formula & symmetry & system & method & remark & result & experimental value \\
\hline
BiAu$_{3}$S$_{3}$ & No. 161 & - & r2SCAN & - & density 9.12 g/cm3; E$_{compound}$ − E$_{competing}$ phases 21 meV/atom; atomisation energy per atom 3.26 eV per atom & - \\
Mg$_{2}$SiGeO$_{6}$ & No. 146 & - & BLYP+D3(BJ) & - & V/N 9.5 Å³/atom & - \\
Y$_{3}$Au$_{3}$Sb$_{4}$ & No. 220 & - & r2SCAN & - & density 9.19 g/cm3; E$_{compound}$ − E$_{competing}$ phases -44 meV/atom; atomisation energy per atom 4.21 eV per atom & density = 9.35 g/cm³ (directly measured density) \\
TlAgHfTe$_{3}$ & No. 36 & - & r2SCAN & - & V/N 30.3 Å³/atom & - \\
ThUGaAl$_{3}$ & No. 160 & (0001) face & RPBE & - & DFT (RPBE) adsorption energy for H* -0.37 eV & - \\
RbTlTe2O6 & R3m & - & r2SCAN+rVV10 & - & density 7.51 g/cm3; E$_{compound}$ − E$_{competing}$ phases 140 meV/atom; atomisation energy per atom 3.67 eV per atom & - \\
UB$_{2}$C & No. 166 & - & r2SCAN & - & largest local moment 1.74 Bohr magnetons; abs((N_↑ − N_↓)/(N_↑ + N_↓)) at E$_{F}$ 6 %; energy of the lowest non-ferromagnetic order relative to the ferromagnetic state -35 meV per magnetic atom & - \\
TaNbN & No. 129 & - & r2SCAN & - & DOS within ~0.2 eV of E$_{F}$ 0.546 states/eV per atom & - \\
potassium hexafluoroantimonate(V) (KSbF$_{6}$) & No. 148 & - & r2SCAN & - & density 3.14 g/cm3; atomisation energy per atom 3.84 eV per atom & KSbF6 (cubic, Ia-3): density = 3.457 g/cm³ \\
WPdSi & No. 216 & - & PET-OMat-S (machine-learned potential) & - & E$_{f}$ 0.55 eV per atom & - \\
InGaAlAs$_{3}$ & No. 156 & - & LAK & - & computed bandgap energy 0.79 eV & - \\
CaCd2P2 & P-3m1 & - & HSEsol & - & computed bandgap energy 1.62 eV & band gap = 1.58 eV (powder, photoluminescence) \\
CsTlI3 & Cm, No. 8 & - & the learned potential PET-MAD, at its own relaxed structure and not DFT's & - & volume V after geometry optimisation with a machine-learned force field 49.41 Å³/atom; E$_{f}$ (MLIP energies, MLIP-relaxed geometries) -0.986 eV per atom; ML-potential decomposition energy (negative if stable, all structures relaxed with the same potential) 67 meV/atom & - \\
MoPo$_{3}$O$_{9}$ & No. 148 & - & r2SCAN+rVV10 & - & net magnetic moment μ 0.00 μ_B/atom & - \\
Mn$_{5}$O$_{8}$ & No. 12 & double counting: following, kelvin: 600 & PBEsol+DMFT at 600 K & - & magnetic-ion character at the poorer band edge in DMFT, set to 0 if gapless or if a wide band determines the gap 59 % & - \\
L12 ScPt$_{3}$ & - & +3% uniaxial strain along [001] & PBEsol & without LO-TO splitting & top zone-centre optical mode 232 cm^-1 & - \\
TaWSi & No. 156 & on the lattice of TaNbSi & WC & - & DOS within ~0.2 eV of E$_{F}$ 0.542 states/eV per atom; average Fermi velocity 5.824 10⁵ m/s & - \\
ThAu$_{2}$Al$_{2}$ & No. 139 & element: Au & r2SCAN, harmonic & - & RMS displacement of Au along one axis at 298 K (r2SCAN) 0.088 Å & - \\
β′-AuZn & - & +1% uniaxial strain along [111], other dimensions held & MACE-MPA-0 (machine-learned potential) & - & lowest ω$_{opt}$(Γ) (< 0 if imaginary) 115.0 cm^-1 & - \\
LiMgCdIn & No. 31 & - & r2SCAN, for the best-conducting or the mean polarisation & - & lowest plasmon energy for the electric field along the most conductive direction or averaged over directions 10.33 eV & - \\
Tl2PtI4 & P4/mmm & - & HSE06 & - & computed minimum direct band gap 2.11 eV & - \\
cubic perovskite rubidium germanium triiodide & - & - & PET-OMAD-S (machine-learned potential) & - & G$_{VRH}$ 12.05 GPa; E$_{VRH}$ 30.03 GPa; stiffness matrix element C11 49.67 GPa; stiffness matrix element C12 4.74 GPa; stiffness matrix element C44 7.73 GPa; ν$_{H}$ 0.246 & - \\
ThSn$_{2}$ & No. 63 & - & PBEsol & - & logarithmically averaged phonon energy ħω_log 11.1 meV; λ$_{ep}$⟨(ħω)²⟩ 37 meV² & - \\
gadolinium trifluoride (GdF$_{3}$) & No. 59 & - & r2SCAN & the magnetic order is undecided & net magnetic moment μ 1.75 μ_B/atom & GdF3 (Pnma): saturation moment per atom = 1.75 μB (powder, 2 K, VSM magnetometry) \\